First-principles data

[r2SCAN+U] rhombohedral Mn₂InTaO₆ (space group R3): rms displacement at 298 K (Mn, c) = 0.092 Å, rms displacement at 298 K (Mn, perpendicular to c) = 0.078 Å, rms displacement at 298 K (In, c) = 0.068 Å, rms displacement at 298 K (In, perpendicular to c) = 0.063 Å, rms displacement at 298 K (Ta, c) = 0.061 Å, rms displacement at 298 K (Ta, perpendicular to c) = 0.059 Å
[DFT (r2SCAN)] Sr2PtAu3Zn4 (space group P-4m2): energy of formation = -0.6 eV/atom
[r2SCAN+rVV10] monoclinic C₆H₁₈F₄GeP₂ (space group P2₁/c): electron density of states mass = 4.4 m_e, effective density of conduction states at 300 K = 2.3e+20 per cm³, distance to the next conduction band = 0.00 eV, hole mass = 5.6 m_e, hole density of states mass = 5.2 m_e, effective density of valence states at 300 K = 2.9e+20 per cm³
[r2SCAN+rVV10] hexagonal BN (0001) grown on CdTe (110): work of separation = 0.209 J/m², shortest distance across = 3.57 Å, interface dipole = -0.163 eV
[DFT (LDA)] PbSiGe2 (space group C2/m): elastic Debye temperature = 283.9 K
[r2SCAN + SOC] RuGa3 (space group P42/mnm), electrons (remark: The undoped crystal's own electrons and holes change the coefficient by 10 μV/K or more up to 10¹⁸ per cm³ at 600 K and up to 10²⁰ at 900 K, and the second set's often at heavier doping and lower temperature too. Those values, of which some even have their sign reversed, hang on the gap, and on giving electrons and holes the same relaxation time. HSE06 gives these bands a gap of 0.80 eV): Seebeck coefficient at 900 K (doping 1e+18 per cm³) = 215 μV/K, Seebeck coefficient at 900 K (doping 1e+19 per cm³) = -18 μV/K, Seebeck coefficient at 900 K (doping 1e+20 per cm³) = -346 μV/K, Seebeck coefficient at 900 K (doping 1e+21 per cm³) = -186 μV/K
[PET-MAD-S 1.6 (machine-learned potential)] BaCaLi2P2 (space group P-3m1): bulk modulus = 46 GPa
[DFT (r2SCAN)] ZnO (0001)–ScGa interface: interface energy = -5.42 J/m²
[DFT (r2SCAN)] AuBe5-type ZrCu₅: colour CIELAB (L*) = 81, colour CIELAB (a*) = 3, colour CIELAB (b*) = 3, colour CIELAB (C*) = 4
[DFT (PBEsol)] tetragonal Pb₂MgSSe₂ (space group I4mm), at the lattice parameters of Pb₂CdSSe₂: theoretical smallest direct gap = 0.879 eV
[hybrid DFT (HSE06)] tetragonal Mg₃₀CoFeO₃₂ (space group P4/mmm): sizes of the largest moments within atomic spheres (Fe) = 3.46 μB, sizes of the largest moments within atomic spheres (Co) = 2.59 μB
[r2SCAN+rVV10] triclinic C₂₂H₂₄N₆O₁₂Zn₂ (space group P-1): bulk modulus = 24 GPa
[DFT (r2SCAN)] monoclinic CsAu₂F₇ (space group C2/c): energy above hull = 0.0 meV/atom, cohesive energy = 3.01 eV/atom, density = 5.80 g/cm³, formation energy with spin-orbit coupling = -1.668 eV/atom
[r2SCAN+rVV10] CrTeCl (space group P3m1): electron mass (in the ab plane) = 1.5 m_e
[DFT (r2SCAN)] Ba2Ga3Ge5 (space group P-4m2): states at the Fermi level = 0.28 per eV per atom
[PBEsol+DMFT] zinc blende InAs (space group F-43m), Nb at the In position, 6.25% Nb doping: largest lasting moment of a d shell in the paramagnet = 1.747 μB, largest instantaneous moment of a d shell = 2.257 μB
[GW (G₀W₀@r2SCAN)] 18H-SiC (space group P3m1): theoretical band gap = 3.2 eV; vs expt.: SiC (phase not stated): band gap = 3.0 eV (indirect)
[DFT (r2SCAN)] (10-12) C40 TaSi₂ surface: work function = 4.9 eV; vs expt.: TaSi2 (P6422): work function = 4.75 eV
[hybrid DFT (HSE06)] tetragonal MgAg₂SnSe₄ (space group I-42m), +1% (100) biaxial strain: theoretical smallest direct gap = 1.025 eV, energy relative to the unstrained cell = 0.664 meV/atom, mean in-plane stress, positive in tension = 0.383 GPa
[DFT (r2SCAN)] zinc blende GaAs, complex formed by an As-site vacancy and H at an interstitial site (remark: v_As–H_i can rearrange into a lower defect; v_As can rearrange into a lower defect): binding energy (positive if they attract) (v_As(+1) + H_i(+1) → v_As–H_i(+2)) = 1.43 eV, binding energy (positive if they attract) (v_As(-1) + H_i(+1) → v_As–H_i(0)) = 1.87 eV
[r2SCAN+rVV10] Cs2MnF2Cl4 (space group I4/mmm), neutral H interstitial, 36-atom cell: net spin moment of the cell = 13 μB, largest spin moment on one atom = 2.759 μB
[r2SCAN+U] trigonal SrNiIrO₆ (space group P312): distance to the next valence band of its spin = 0.00 eV
[hybrid DFT (HSE06)] monoclinic Na₄FeO₃ (space group Cc): sizes of the largest moments within atomic spheres (Fe) = 3.31 μB, sizes of the largest moments within atomic spheres (O) = 0.14 μB
[DFT (r2SCAN)] hexagonal Cr₄ZnGeN₂ (space group P-6m2): states at the Fermi level per eV per atom of its element (Cr 3d) = 0.81, states at the Fermi level per eV per atom of its element (Zn 3d) = 0.009, states at the Fermi level per eV per atom of its element (Ge 4s) = 0.050, states at the Fermi level per eV per atom of its element (Ge 4p) = 0.36, states at the Fermi level per eV per atom of its element (N 2p) = 0.13
[r2SCAN+rVV10] Tl3USb3S8 (space group R-3m), neutral S vacancy, site 6c at 0 0 0.26, S-rich (remark: Another defect let the crystal relax to a form that is 4 meV per atom lower, so the crystal is unstable at 0 K): unrelaxed formation energy = 1.90 eV, change of net moment = 0.0 μB
[r2SCAN+rVV10 shifted to the HSE06 gap] trigonal C₆H₆IN (space group P3₂): onset of direct absorption at 1 per μm = 4.25 eV, theoretical onset above band gap = 0.22 eV, onset of direct absorption at 10 per μm = 4.57 eV, direct absorption at 589 nm = 0.00 per μm, efficiency of an ideal solar cell 0.5 μm thick by direct absorption = 0.0 %
[r2SCAN+U+rVV10] trigonal HgTiVI₆ (space group P312): energy above hull = 146 meV/atom, density = 4.96 g/cm³, formation energy with spin-orbit coupling = -0.572 eV/atom
[DFT (r2SCAN)] tetragonal Sr₂PdPtN (space group P4/mmm): field gradient Vzz (Sr) = -8.51 ×10²¹ V/m², field gradient's asymmetry (Sr) = 0.06, quadrupole coupling size (Sr) = 62.8 MHz, highest NQR line (Sr) = 10.5 MHz, field gradient Vzz (N) = -0.50 ×10²¹ V/m², field gradient's asymmetry (N) = 0.00
[DFT (r2SCAN)] orthorhombic Hf₄CuN₂ (space group Cmcm): shear modulus = 120 GPa, Young's modulus = 300 GPa
[DFT (r2SCAN)] hexagonal Ta₂NbAlB₈ (space group P6/mmm): colour CIELAB (L*) = 79, colour CIELAB (a*) = 2, colour CIELAB (b*) = 6, colour CIELAB (C*) = 6
[DFT (r2SCAN)] hexagonal Mg₄Rh₂SnSi (space group P-6m2): interband ε2 (0.5 eV) = 29, interband ε2 (0.75 eV) = 17, interband ε2 (1 eV) = 18, interband ε2 (1.25 eV) = 14, interband ε2 (1.5 eV) = 13, interband ε2 (2 eV) = 15
[hybrid DFT (HSE06)] rhombohedral CaWO₄ (space group R-3m): theoretical band gap = 3.1 eV